{"compound": "K2Ti4O9", "space_group": "C2/m", "system": "+2.4% uniaxial strain along [010]", "method": "HSE06", "computed E_gap [eV]": 4.84, "experimental value": "unstrained K2Ti4O9 (C2/m): band gap 3.54 eV (optical absorption edge)"}
{"compound": "C15H19NO3", "space_group": "P2_1, monoclinic", "method": "HSE06", "computed E_gap [eV]": 5.36}
{"compound": "GdCu6O8Cl", "space_group": "Fm-3m, cubic", "method": "r2SCAN", "computed E_gap [eV]": 0.00}
{"compound": "AgCoI4", "space_group": "I-4, tetragonal", "method": "HSE06", "computed E_gap [eV]": 0.00}
{"compound": "BaPuO2(TeO3)2", "space_group": "C2/m, monoclinic", "method": "HSE06", "computed E_gap [eV]": 2.82}
{"compound": "Li2InO2F", "space_group": "P-3m1, trigonal", "method": "DSH", "computed E_gap [eV]": 6.22}
{"compound": "V2MoO8", "space_group": "Cmm2", "method": "GW (G₀W₀@r2SCAN)", "computed E_gap [eV]": 2.19}
{"compound": "Pb2TiNbO6", "space_group": "P4/mmm, tetragonal", "method": "WC", "computed E_gap [eV]": 0.00}